crystal & space group & system & method & remark & ρ(300 K) [μΩ·cm] & lab value \\
\hline
TiP-type HfAs & - & - & PBEsol + SOC & - & 40.0 & - \\
Pd$_{2}$Si & Pnma, #62 & - & r²SCAN & - & 18.0 & Pd2Si (P-62m): resistivity = 30 μΩ cm \\
MnP-type WP & - & - & r²SCAN & - & 38.9 & resistivity = 40 μΩ cm (orthorhombic MnP-type (B31), single crystal, 295 K, four-probe resistivity) \\
ScZnGe & P63/mmc & - & r²SCAN & - & 32.0 & - \\
BaRuNiGe$_{2}$ & I-4m2, #119 & - & r²SCAN & - & 25.3 & - \\
CuAl & Cmcm, #63 & - & r²SCAN & - & 5.2 & CuAl (C2/m): resistivity = 11.4 μΩ cm \\
TiMoN$_{2}$ & Amm2, #38 & keeping the WMoN$_{2}$ lattice & PBEsol & doubtful & 36.7 & - \\
HfTiAl$_{2}$ & P4/mmm, #123 & - & r²SCAN & - & 18.3 & - \\
CaZnSi & I4$_{1}$md, #109 & - & r²SCAN & - & 39.5 & - \\
MoN & P63/mmc & - & r²SCAN & - & 19.0 & - \\
RuAl$_{5}$ & P-62m, #189 & - & PBEsol & - & 33.8 & - \\
SrGaSi & P-6m2, #187 & - & r²SCAN & - & 210.0 & - \\